Simulation summary

- fluorite-type PtAl2 [Fm-3m], +4.5% biaxial strain in the (110) plane: PET-OMAD-S (machine-learned potential) lowest optical phonon at the zone centre (negative if imaginary) 210.2 cm⁻¹
- AlGaN2 [R3m, rhombohedral]: CHGNet 0.3.0 (machine-learned potential) lowest optical phonon at the zone centre (negative if imaginary) 146.8 cm⁻¹
- 2H-stannic sulfide, at a pressure of 1.5 GPa: PBE+D3(BJ) lowest optical phonon at the zone centre (negative if imaginary) 207.1 cm⁻¹
- calcite-type scandium orthoborate: DFT-PBEsol lowest optical phonon at the zone centre (negative if imaginary) 175.2 cm⁻¹, mean lattice thermal conductivity at 300 K 15.15 W/(m K), lattice thermal conductivity across the c axis at 300 K 15.68 W/(m K), lattice thermal conductivity along the c axis at 300 K 14.08 W/(m K), mean lattice thermal conductivity at 300 K with a single isotope of each element 15.28 W/(m K) [measured: thermal conductivity 23 W/(m K) (along c, 300 K, absolute steady-state longitudinal heat flow)]
- LaCd2Ge2 [P-3m1]: DFT-PBEsol lowest optical phonon at the zone centre (negative if imaginary) 61.17 cm⁻¹, resistivity from phonons at 300 K (in the basal plane) 19.79 μΩ cm, resistivity from phonons at 300 K (along c) 18.76 μΩ cm, electron-phonon coupling constant λ 0.383, electrons' mean free path at 300 K 8.313 nm
- GaInO3 II: PBE+D3(BJ) lowest optical phonon at the zone centre (negative if imaginary) 80.56 cm⁻¹
- TaCuO3 [Cmcm, orthorhombic]: PW91 (remark: doubtful: it relaxed to a cell whose proportions differ from the given one's by over 8%) lowest optical phonon at the zone centre (negative if imaginary) 36.34 cm⁻¹
- GaInN2 [P3m1, trigonal], same cell size and shape as InAlN2: PET-OMAD-S (machine-learned potential) lowest optical phonon at the zone centre (negative if imaginary) 93.73 cm⁻¹
- GaIn2As3 [P-3m1, trigonal]: DFT-PBEsol lowest optical phonon at the zone centre (negative if imaginary) 41.64 cm⁻¹
- Zn2MgSe3 [I-4m2, tetragonal]: DFT-PBEsol lowest optical phonon at the zone centre (negative if imaginary) 61.69 cm⁻¹, mean electronic relative permittivity 6.377, mean lattice thermal conductivity at 300 K 12.06 W/(m K), lattice thermal conductivity across the c axis at 300 K 13.45 W/(m K), mean lattice thermal conductivity at 300 K with a single isotope of each element 12.56 W/(m K), long-wavelength refractive index (mean over directions) 2.525 [measured: Zn2MgSe3 (alloy, P63mc): thermal conductivity 2.287 W/(m K) (295 K, photopyroelectric calorimetry)]
- BaB2H2 [P-3m1, trigonal]: MACE-MPA-0 (machine-learned potential) lowest optical phonon at the zone centre (negative if imaginary) -181.4 cm⁻¹
- MoHfSi [P3m1, trigonal]: DFT-PBEsol lowest optical phonon at the zone centre (negative if imaginary) 127.0 cm⁻¹, resistivity from phonons at 300 K (in the basal plane) 36.05 μΩ cm, resistivity from phonons at 300 K (along c) 67.36 μΩ cm, electron-phonon coupling constant λ 0.715, electrons' mean free path at 300 K 3.968 nm
- In5As4Sb [I-4m2, tetragonal]: MACE-MPA-0 (machine-learned potential) lowest optical phonon at the zone centre (negative if imaginary) 39.55 cm⁻¹
- IrCu [P4/mmm, tetragonal]: DFT (LDA) lowest optical phonon at the zone centre (negative if imaginary) 171.6 cm⁻¹
- ZnSiN2 [P3m1]: DFT-PBEsol lowest optical phonon at the zone centre (negative if imaginary) 162.1 cm⁻¹
- moissanite-6H (carborundum), starting from P63mc structure 2: DFT-PBEsol lowest optical phonon at the zone centre (negative if imaginary) 139.5 cm⁻¹, lattice thermal conductivity across the c axis at 300 K 415.2 W/(m K) [measured: thermal conductivity 490 W/(m K) (6H, single crystal, in the basal plane, 300 K, high purity)]